First-principles data

## tetragonal Fe3 Ga2 Ge3 in P-4n2
DFT (LDA) results
mass per unit volume: 8.58 g/cm³

## hexagonal Co1 Mn1 Sn1 in P6_3/mmc
DFT-r2SCAN results
computed band-gap energy: 0.00 eV

## tetragonal Ni2 Se2 Tl1 in I4/mmm, no spin
r2SCAN+rVV10 results
mass per unit volume: 8.15 g/cm³
atomisation energy per atom: 3.81 eV/atom
electronic density of states at the Fermi level N(EF): 0.888 per eV per atom

## hexagonal C1 N2 Nb1 W2 in P-6m2
DFT-PBEsol results
incompressibility: 386 GPa

## VS in Pnma
PET-OMat-S (machine-learned potential) results
volume: 13.6 Å3/atom
experiment: volume = 14.11 Å³/atom (diffraction)

## Ba2SrHg3 in P-3m1
DFT-PBEsol results
mean NN distance: 3.460 angstrom
a-axis lattice constant: 5.705 angstrom
cell length c: 6.997 angstrom
average distance between Sr and its 8 nearest neighbours: 3.485 angstrom
average distance between Ba and its 8 nearest neighbours: 3.501 angstrom

## GePb2C2 in R3m
MS2 results
DOS within ~0.2 eV of EF: 0.193 states/eV per atom

## orthorhombic silver sulfate in Fddd, -3% biaxial strain in the (100) plane
DFT-r2SCAN results
electron effective mass: 0.47 m_0

## hexagonal K1 P1 Zn1 in P6_3/mmc
DFT-HSE06 results
computed band-gap energy: 1.68 eV

## orthorhombic Re1 W1 Zr1 in Imma
DFT-r2SCAN results
mass per unit volume: 14.23 g/cm³
E_hull (compound itself excluded from the hull): 2 meV per atom
atomisation energy per atom: 7.36 eV/atom
electronic density of states at the Fermi level N(EF): 0.56 per eV per atom

## delta-TiCu
DFT-r2SCAN results
out-of-plane (c-axis) ρλ product: 7.111 10⁻¹⁶ Ω m²

## hcp cadmium in P6_3/mmc, +1.6% uniaxial strain along [0001]
PET-OMat-S (machine-learned potential) results
lowest zone-center optical phonon frequency (negative if imaginary): 28.27 cm^-1